Simulation summary

Sn2MnRa3O9 (P-3m1) was studied in DFT-HSE06, where its largest magnitude of the magnetisation integrated over one Mn-centred atomic sphere equals 2.77 μB.
Within DFT-HSE06, Mn2Ga4O9 (C2/c) is found to have a largest magnitude of the magnetisation integrated over one Mn-centred atomic sphere of 3.33 μB.
Within DFT-HSE06, Ti4AlSe8 (F-43m) is found to have a largest magnitude of the magnetisation integrated over one Ti-centred atomic sphere of 0.68 μB.
Mn2Ta2O7 (C2/m) was studied in DFT-HSE06, where its largest magnitude of the magnetisation integrated over one Mn-centred atomic sphere equals 4.19 μB.
Within DFT-HSE06, Ru2KO8 (C2/m) is found to have a largest magnitude of the magnetisation integrated over one Ru-centred atomic sphere of 0.21 μB.
Within DFT-HSE06, VAlMg30O32 (P4/mmm) is found to have a largest magnitude of the magnetisation integrated over one V-centred atomic sphere of 2.57 μB.
RbCoF3 (Pm-3m) was studied in DFT-HSE06, where its largest magnitude of the magnetisation integrated over one Co-centred atomic sphere equals 2.66 μB. When RbCoF3 (phase not stated) is measured, the ordered moment is 3 μB (for Co, 4.2 K).
MoMnSr2O6 (I4/m) was studied in DFT-HSE06, where its largest magnitude of the magnetisation integrated over one Mn-centred atomic sphere equals 4.16 μB. Experimentally, MoMnSr2O6 (P21/c) has an ordered moment of 4.17 μB (for Mn, 1.8 K, neutron powder diffraction).
Within DFT-HSE06, Mn3I7Br (P3m1) is found to have a largest magnitude of the magnetisation integrated over one Mn-centred atomic sphere of 4.43 μB and a largest magnitude of the magnetisation integrated over one I-centred atomic sphere of 0.14 μB.
V2ZrCaO7 (C2) was studied in DFT-HSE06, where its largest magnitude of the magnetisation integrated over one V-centred atomic sphere equals 0.75 μB.
Sr2BiNiO6 (I4/m) was studied in DFT-HSE06, where its largest magnitude of the magnetisation integrated over one Ni-centred atomic sphere equals 0.97 μB.
MgFeO5P (Cc) was studied in DFT-HSE06, where its largest magnitude of the magnetisation integrated over one Fe-centred atomic sphere equals 3.91 μB.
Within DFT-HSE06, double perovskite strontium nickel tungstate (I4/m) is found to have a largest magnitude of the magnetisation integrated over one Ni-centred atomic sphere of 1.73 μB. Experimentally, it has an ordered moment of 1.9 μB (for Ni, give or take 0.2, at 1.5 K, by neutron diffraction, on a powder).
Within DFT-HSE06, MoLiK2Cl6 (R-3m) is found to have a largest magnitude of the magnetisation integrated over one Mo-centred atomic sphere of 2.08 μB.
Sc2N (P63mc) was studied in DFT-HSE06, where its largest magnitude of the magnetisation integrated over one Sc-centred atomic sphere equals 0.20 μB.
Within DFT-HSE06, Cs3TlCo2Br8 (P-3m1) is found to have a largest magnitude of the magnetisation integrated over one Co-centred atomic sphere of 2.59 μB.